U2Hf in P6/mmm, #191 / HSE03 / average DOS within approximately ±0.2 eV of the Fermi level: 1.133 states/eV per atom / average electron speed at the Fermi level: 3.017 10⁵ m/s
Zr3Ga3Al2 in Pmmm, +1.5% biaxial strain in the (100) plane / r²SCAN / calculated electronic band gap: 0.00 eV
Al3PAs2 in P63mc / r²SCAN / average volume per atom: 22.0 Å³ per atom
Li2MgZnAs2 in P-4m2, #115 / PET-OMAD-S (machine-learned potential) / ΔH_f: -0.55 eV per atom
CaPd3Se4 in Pm-3n, #223 / r²SCAN / average volume per atom: 21.4 Å³ per atom
Rb2NaTaSe4 in Fddd, #70 / r2SCAN+rVV10 / energy above the hull (EAH): 98 meV per atom / cohesive energy per atom: 3.93 eV per atom / density ρ: 4.15 g/cm3 / ΔH_f (incl. SOC): -1.189 eV per atom
MgAgGa in I4mm / r²SCAN / average Mg Bader charge: 1.56 e / average Ag Bader charge: -0.91 e / average Ga Bader charge: -0.65 e
Zr3Ir2Au3 in P-62m, #189 / r²SCAN / L* value: 75 / CIE a*: 4 / CIELAB b*: -2 / C* (CIELAB color): 5
Sc4Sn2CN in P-3m1, #164 / r²SCAN / DOS(E_F): 0.40 per eV per atom
Mg5NiPt4 in P4/mmm / r²SCAN / average Mg Bader charge: 1.61 e / average Ni Bader charge: -1.45 e / average Pt Bader charge: -1.65 e
silicon diselenide (SiSe2) in P21/c, #14, Se_i / r2SCAN+rVV10 with HSE06 band edges / 0–0 transition energy for hole capture starting from charge state -1: 2.69 eV / relaxation energy for hole capture in charge state -1: 1.03 eV / average phonon energy ⟨ħω⟩ for hole trapping at a defect of charge -1: 26 meV / lower bound on the Huang–Rhys factor S for hole capture in charge state -1: 39.6 / classical activation barrier to radiationless hole capture at a centre of charge -1: 0.67 eV / peak emission energy E_em for hole capture at charge -1 (if radiative): 1.66 eV
Na3B6O10Cl in P212121, #19 / r²SCAN / K/G: 1.39 / compressional wave velocity: 6.01 km/s / shear-wave speed c_s: 3.64 km/s / average elastic wave velocity v_m: 4.02 km/s / Debye temperature T_D: 526 K / minimal lattice thermal conductivity (k_min): 1.4 W m-1 K-1
TiRuTe in F-43m, #216 / r²SCAN / d_NN(Ru–Te): 2.64 Å / d_NN(Ti–Ru): 2.64 Å
YbSi2 in I41/amd / r²SCAN / total DOS at the Fermi energy calculated with SOC: 0.48 per eV per atom
HfSeTe in P3m1, #156, +3.6% [11-20] uniaxial strain, lateral dimensions fixed / r2SCAN+D3(BJ) / average DOS within approximately ±0.2 eV of the Fermi level: 0.153 states/eV per atom / elastic strain energy: 10.49 meV per atom / σ_uniaxial (tensile > 0): 3.344 GPa
Ni2Pt2Zn3 in C2/m, #12 / r²SCAN / imaginary dielectric function ε_2 (interband only) at 0.5 eV: 65 / imaginary dielectric function ε_2 (interband only) at 0.75 eV: 49 / imaginary dielectric function ε_2 (interband only) at 1 eV: 36 / imaginary dielectric function ε_2 (interband only) at 1.25 eV: 27 / imaginary dielectric function ε_2 (interband only) at 1.5 eV: 23 / imaginary dielectric function ε_2 (interband only) at 2 eV: 18
Zn4SeS3Br4 in P1, #1 / PET-MAD-S 1.6+D3(BJ) (machine-learned potential) / bulk elastic modulus: 22 GPa
Rh4CuGa3 in R-3m, #166 / r²SCAN / shear modulus: 87.7 GPa / elastic modulus: 231 GPa / Poisson's ratio ν: 0.32 / density ρ: 10.7 g/cm3 / bulk modulus (K): 213 GPa / A^U: 0.30
Sc2MgAu6 in C2/m, #12 / r²SCAN / intraband plasma frequency: 4.07 eV / r.m.s. Fermi speed: 5.08 ×10⁵ m/s / ρ_0λ product: 16.9 ×10⁻¹⁶ Ω m² / minimum plasma energy ħω_p: 3.59 eV / Drude plasma energy (maximum over directions): 4.70 eV / resistivity–mean free path product along the best axis: 13.2 ×10⁻¹⁶ Ω m²
MgPd6Sb in P4/mmm, #123 / r²SCAN / Fermi-level DOS projected onto Pd 4d orbitals (per eV per Pd atom): 0.53 / Fermi-level DOS projected onto Sb 5s orbitals (per eV per Sb atom): 0.022 / Fermi-level DOS projected onto Sb 5p orbitals (per eV per Sb atom): 0.27
Ni3MnTe8 in C2/m / r2SCAN+rVV10 / d_NN(Ni–Te): 2.57 Å / d_NN(Mn–Te): 2.66 Å
orthorhombic black phosphorus / G0W0@r2SCAN / onset of fast impact ionization (II) by conduction electrons in one-shot GW: 4.3 eV / calculated G₀W₀ QP energy gap taken as input to the ionization rates: 0.70 eV / G0W0 onset of fast hole-initiated impact ionisation: 4.6 eV / G0W0 electron lifetime at 15 eV above the CBM: 0.45 fs; vs observed: band gap = 0.3 eV (orthorhombic layered black phosphorus, electrical measurements)
Cu2Au5 in C2/c / r²SCAN / Fermi-level DOS projected onto Cu 3d orbitals (per eV per Cu atom): 0.11 / Fermi-level DOS projected onto Au 5d orbitals (per eV per Au atom): 0.083
manganese monoxide (MnO) in P63/mmc, #194, (0001) surface, on: cation / r²SCAN / CO adsorption energy at a metal or metalloid cation site: -0.31 eV / H2O adsorption energy at a metal or metalloid cation site: -0.48 eV / E_ads(CO) − E_ads(H2O) on a metal or metalloid ion: 0.17 eV